CaNi2Al (P63/mmc) by DFT (r2SCAN) -> cell volume per atom 18.0 Å^3/atom
ZnAgCd2 (No. 99) by AM05 -> cell volume per atom 17.9 Å^3/atom
InBiO3 (No. 8) by rev-vdW-DF2 -> cell volume per atom 16.1 Å^3/atom [observed: InBiO3 (Pna21): volume = 13.99 Å³/atom (diffraction)]
LiNbO3-type TiZnO3 by r2SCANh -> cell volume per atom 10.2 Å^3/atom
GaCrSiO5 (Pnma) by DFT (r2SCAN) -> cell volume per atom 11.2 Å^3/atom
Ge3Si2C (P3m1), at 8 GPa by GFN1-xTB (tight binding) -> cell volume per atom 18.3 Å^3/atom
LiNaCs2Se2 (No. 115) by PBEsol+D3(BJ) -> cell volume per atom 28.7 Å^3/atom
SrMg3P4O14 (No. 14) by DFT (r2SCAN) -> cell volume per atom 11.5 Å^3/atom
Al6NbTi (No. 65) by DFT (r2SCAN) -> cell volume per atom 15.7 Å^3/atom
In4NAs2Bi (No. 160) by DFT (LDA) -> cell volume per atom 26.2 Å^3/atom
AgCoBa2C (No. 123) by DFT-PBEsol -> cell volume per atom 23.9 Å^3/atom
SnZnHg2Rb2Sb4 (No. 18) by hybrid DFT (HSE06) -> cell volume per atom 37.7 Å^3/atom
MgZrPdCd (F-43m) by DFT (r2SCAN) -> cell volume per atom 18.8 Å^3/atom
AgMg2Cl5 (No. 63) by PET-MAD-S 1.6 (machine-learned potential) -> cell volume per atom 22.9 Å^3/atom
C6H10N2O4 (Ibam), at 3 GPa by r2SCAN+D4 -> cell volume per atom 7.2 Å^3/atom [observed: C6H10N2O4 (Ibam) at ambient pressure: volume = 8.17 Å³/atom (293 K, diffraction)]
SnBa11O12 (No. 8) by DFT-PBEsol -> cell volume per atom 20.4 Å^3/atom
hexagonal In2ZnS4 (No. 186) by vdW-DF -> cell volume per atom 25.0 Å^3/atom [observed: volume = 22.63 Å³/atom (diffraction)]
Sc3Ir (Pnma) by DFT (r2SCAN) -> cell volume per atom 21.4 Å^3/atom
Mg5In2Al (I4/mmm) by DFT (r2SCAN) -> cell volume per atom 21.7 Å^3/atom
Ir3Mn (No. 63) by DFT-PBEsol -> cell volume per atom 13.3 Å^3/atom
Sr3InB3O9 (No. 148) by DFT (r2SCAN) -> cell volume per atom 12.3 Å^3/atom
C12H10FN3O (No. 4) by r2SCAN+rVV10 -> cell volume per atom 9.5 Å^3/atom
Ag3Au2 (No. 71) by DFT (r2SCAN) -> cell volume per atom 17.4 Å^3/atom
InSiO (No. 166) by DFT-PBEsol -> cell volume per atom 15.9 Å^3/atom